Crystal; Symmetry; System; Method; Remark; Volume [Å³ per atom]; observed
KLuNb2O7; I-4m2; -; HSE06; -; 13.5; -
ScAu₃Cl₆; C2/m, No. 12; -; r2SCAN+D4; -; 24.3; -
zinc-blende GaAs; F-43m; -3% biaxial strain in the (111) plane; PBEsol; -; 21.7; unstrained GaAs (F-43m): volume 22.59 Å³/atom (diffraction)
Rb2LiFeF6; P4/mmm; -; r2SCAN+U; -; 14.6; Rb2LiFeF6 (R-3m): volume 14.37 Å³/atom (diffraction)
rhombohedral GeTe; -; -1.6% biaxial strain parallel to (0001); PBEsol; -; 25.8; unstrained GeTe (Fm-3m): volume 27.27 Å³/atom (diffraction)
2H-SiC; -; at p = 4 GPa; PBE; -; 10.3; SiC (P63mc) at ambient pressure: volume 10.34 Å³/atom (diffraction)
Be₂CuBS₄; Pmn2₁, No. 31; -; r2SCAN; -; 14.3; -
La2Cu2Ga; P4/mbm; -; r2SCAN; -; 22.9; -
cubic perovskite CsGeBr₃; -; -; PBEsol; doubtful; 32.6; -
MnTe₂; Fd-3m, No. 227; -; r2SCAN; -; 28.0; MnTe2 (Pa-3): volume 27.89 Å³/atom (diffraction)
LaPd3S4; Pm-3n; -; PBE; -; 19.6; -
Po₃TeO₉; R-3, No. 148; -; r2SCAN+rVV10; -; 13.6; -
PdZr₂; I4/mcm, No. 140; -; r2SCAN; -; 20.2; PdZr2 (I4/mmm): volume 19.87 Å³/atom (diffraction)
AlTa₃C₂; P6₃/mmc, No. 194; -; PBE; -; 13.4; volume 13.18 Å³/atom (293 K, diffraction)
C54-TiSi₂; -; uniaxial [010] strain of -0.75%; MACE-MPA-0 (machine-learned potential); -; 13.9; unstrained TiSi2 (Fddd): volume 14.14 Å³/atom (diffraction)
ZrBaF₆; Cmcm, No. 63; -; PBE; -; 28.1; ZrBaF6 (Cmme): volume 15.02 Å³/atom (293 K, diffraction)
PbHfO3; R3c; -; r2SCAN; -; 14.2; PbHfO3 (Pbam): volume 14.12 Å³/atom (diffraction)
MgZnO2; R3m; -; PBE+D3; -; 12.3; -
VBiPbO₅; C2/m, No. 12; -; r2SCAN; -; 15.2; -
rock-salt NbC; -; -; PBE; -; 11.3; volume 11.16 Å³/atom (diffraction)
PtMg₂Si; P6₃/mmc, No. 194; -; r2SCAN; -; 16.9; volume 16.73 Å³/atom (diffraction)
K2HgO2; I4/mmm; -; HSE06; -; 21.8; volume 21.47 Å³/atom (diffraction)
Sr2GaOsO6; C2; -; r2SCAN+rVV10; -; 11.9; -
Cu₃Zr₃Sb₄; I-43d, No. 220; -; r2SCAN; -; 19.8; -